{"formula": "Mg(P2Rh3)2 (P-6m2, 11 atoms per cell, X-ray diffraction)", "source": "measured", "unit cell volume": "150.6 Å³, or 13.69 Å³ per atom"}
{"formula": "CuScS2 (trigonal, P3m1, 4 atoms per cell, single crystal)", "source": "measured", "unit cell volume": "73.6 Å³, or 18.40 Å³ per atom"}
{"formula": "NbP2S8 (Cmce, Z = 8, diffraction)", "source": "measured", "unit cell volume": "2254 Å³, or 25.61 Å³ per atom"}
{"formula": "Tb5Tl3 (P63/mcm, Z = 2, diffraction)", "source": "measured", "unit cell volume": "460.4 Å³, or 28.78 Å³ per atom"}
{"formula": "BiBr3 (C2/m, 16 atoms per cell, diffraction)", "source": "measured", "unit cell volume": "581.9 Å³, or 36.37 Å³ per atom"}
{"formula": "Cs2TiF6 (P-3m1, 9 atoms per cell, 295 K, X-ray diffraction)", "source": "measured", "unit cell volume": "167.3 Å³, or 18.59 Å³ per atom"}
{"formula": "Y (α, P63/mmc, 2 atoms per cell)", "source": "measured", "unit cell volume": "66.01 Å³, or 33.01 Å³ per atom"}
{"formula": "AlV2O4 (Fd-3m, 56 atoms per cell, diffraction)", "source": "measured", "unit cell volume": "549.8 Å³, or 9.82 Å³ per atom"}
{"formula": "K2VH2OF5 (C2/c, 44 atoms per cell, 293 K, diffraction)", "source": "measured", "unit cell volume": "610.4 Å³, or 13.87 Å³ per atom"}
{"formula": "Th (Fm-3m, 4 atoms per cell, diffraction)", "source": "measured", "unit cell volume": "131.4 Å³, or 32.86 Å³ per atom"}
{"formula": "Nb5Si3 (tetragonal, I4/mcm, Z = 4)", "source": "measured", "unit cell volume": "512.8 Å³, or 16.03 Å³ per atom"}
{"formula": "C6H4NO2 (P-1, 26 atoms per cell, 298 K, diffraction)", "source": "measured", "unit cell volume": "254.3 Å³, or 9.78 Å³ per atom"}